| formula | space group | case | measured | theory | result |
|---|---|---|---|---|---|
| Ba2Mg7F18 | P-1 | - | - | DFT (r2SCAN) | formation energy relative to the convex hull 0.0 meV/atom; cohesive energy of the solid 5.10 eV/atom; calculated density 3.98 g/cm³ |
| ilmenite-type LiNbO3 | R-3 | - | - | hybrid DFT (HSE06) | electron effective mass 2.15 m_0 |
| ScFe12 | I4/mmm | - | - | DFT (r2SCAN) | average Bader volume per Sc atom 11.0 Å3; average Bader volume per Fe atom 12.9 Å3 |
| RbGe3As3 | Pnma | - | - | r2SCAN+rVV10 | calculated density 4.80 g/cm³; formation energy with respect to competing phases -10 meV/atom; cohesive energy of the solid 3.43 eV/atom |
| Im-3m W(100) on Fm-3m HfN(100) | - | - | - | r2SCAN+rVV10 | work of separation W_sep 6.60 J m⁻²; shortest interatomic distance across the interface 2.17 Å; contact potential difference (CPD) 2.02 eV |
| ZnSb2 | Pna2_1 | - | - | GAM | formation energy per atom 0.0 eV/atom |
| SrMgPd | P4/nmm | - | - | DFT (r2SCAN) | mean atomic volume 26 Å³ per atom |
| Cc Ga2Se3(010) on P-4m2 CdZnTe2(100) [zincblende (110)] | - | - | - | r2SCAN+rVV10 with HSE06 band edges | band offset VBM(Ga2Se3) − VBM(CdZnTe2) -0.20 eV; band offset CBM(Ga2Se3) − CBM(CdZnTe2) 0.33 eV |
| Pd14AgAl | Amm2 | - | - | DFT (r2SCAN) | ρ × λ (worst axis) 16.2 ×10⁻¹⁶ Ω m²; degree of transport spin polarisation 11 % |
| Mg2ScAl3O8 | Cm | - | - | MACE-MPA-0 (machine-learned potential) | lowest zone-center optical phonon frequency (negative if imaginary) 50.47 cm⁻¹ |
| Sc2O3 | Pmma | - | Sc2O3 (Ia-3): volume = 11.92 Å³/atom (diffraction) | DFT (r2SCAN) | mean atomic volume 12 Å³ per atom |
| Ag4CuNiSn2 | Pm | -0.5% uniaxial strain along [100] | - | DFT (r2SCAN) | mean atomic volume 17 Å³ per atom |
| La2MgIr4Ga3 | P-4m2 | - | - | DFT (r2SCAN) | size of the Mg NMR quadrupolar coupling C_Q 1.17 MHz; max. NQR freq. (Mg) 0.351 MHz |
| beryllium telluride (BeTe) | P-3m1 | - | - | r2SCAN+rVV10 | mean atomic volume 24 Å³ per atom |
| cubic Pd3Sn (100) on top of cubic Au (100), fit 2 | - | - | - | r2SCAN+rVV10 | work of separation W_sep 3.60 J m⁻²; shortest interatomic distance across the interface 2.81 Å; contact potential difference (CPD) -0.160 eV |
| Mn3Cr3Sb2O16 | Cm | - | - | hybrid DFT (HSE06) | max abs(m) in Mn atomic spheres 2.71 Bohr magnetons; max abs(m) in Cr atomic spheres 2.41 Bohr magnetons; max abs(m) in O atomic spheres 0.25 Bohr magnetons |
| Ga2Se3S2 | Cm | - | - | DFT (PBEsol) | isotropic shear modulus μ (Hill approximation) 24.23 GPa; E_VRH 55.36 GPa; Poisson's ratio (Voigt–Reuss–Hill average) 0.142; polycrystalline P-wave velocity 3.543 km s⁻¹; transverse elastic wave velocity in the polycrystal 2.288 km s⁻¹ |
| SrIn2Se4 | I422 | fixed CaIn2Se4 cell | - | hybrid DFT (HSE06) | calculated minimum direct energy gap 2.784 eV |
| CePd2Si2 | I4/mmm | - | band gap = 0 eV (a metal, no gap) | hybrid DFT (HSE06) | calculated bandgap 0.0 eV |
| (111)-oriented Dy4CoCd surface | F-43m | spin-unpolarized | - | DFT (r2SCAN) | surface formation energy 1.1 J m⁻² |
| potassium hexahydroxoplumbate(IV) (K2Pb(OH)6) | R-3 | - | - | DFT (r2SCAN) | vibrational Helmholtz free energy at 50 K 155 meV/atom; vibrational Helmholtz free energy at 100 K 153 meV/atom; vibrational Helmholtz free energy at 200 K 143 meV/atom; vibrational Helmholtz free energy at 298 K 128 meV/atom; vibrational Helmholtz free energy at 600 K 51 meV/atom; vibrational Helmholtz free energy at 1000 K -97 meV/atom |
| V4C2PS | P-6m2 | N atom occupying a C lattice site, site fraction 1/8 | - | hybrid DFT (HSE06) | density of states N(E) averaged over approximately E_F ± 0.4 eV 0.413 states/eV per atom |
| Hf2NiPtCu2Al2 | P-4m2 | - | - | DFT (r2SCAN) | shear modulus 44.1 GPa; modulus of elasticity 122 GPa; negative ratio of transverse to axial strain 0.38; calculated density 11 g/cm³; bulk modulus (K) 167 GPa; A_U 0.71 |
| Nb4InC2Se | P-6m2 | N atom occupying a C lattice site, 12.5% N substitution | - | DFT (r2SCAN) | density of states N(E) averaged over approximately E_F ± 0.4 eV 0.441 states/eV per atom |
| Be2AlPN4 | I-4 | - | - | hybrid DFT (HSE06) | calculated smallest direct band-gap energy E_g,dir 5.01 eV; calculated density 3.28 g/cm³ |
| Pr3Si2 | P4/mbm | - | - | DFT (r2SCAN) | real dielectric function ε_1(633 nm) 1.6; optical dielectric constant (imaginary part, 633 nm) 15 |
| C16H14N2O4 | P-1 | - | - | r2SCAN+rVV10 shifted to the HSE06 gap | principal refractive index at 589 nm (axis inclined 52° to c) 1.53; index of refraction at 589 nm along a principal axis tilted 36° from a 1.90; RI at 589 nm (vibration direction 25° from b) 2.31 |
| MgRhSi2 | Cmcm | - | - | DFT (r2SCAN) | electronic density of states at the Fermi level N(E_F) 0.28 per eV per atom |
| ScRhInAl4 | P4/mmm | - | - | DFT (r2SCAN) | bulk modulus B_0 104 GPa |
| Mg4CuZn | I422 | - | - | DFT (r2SCAN) | bulk modulus B_0 56 GPa |
| hexagonal lanthana | P-3m1 | Sr atom occupying a La lattice site next to an Y atom occupying a La lattice site | - | PBE0 | (-/0) CTL above the VBM 1.03 eV |
| Al2PSb | R-3m | - | - | BEEF-vdW | mean atomic volume 20 Å³ per atom |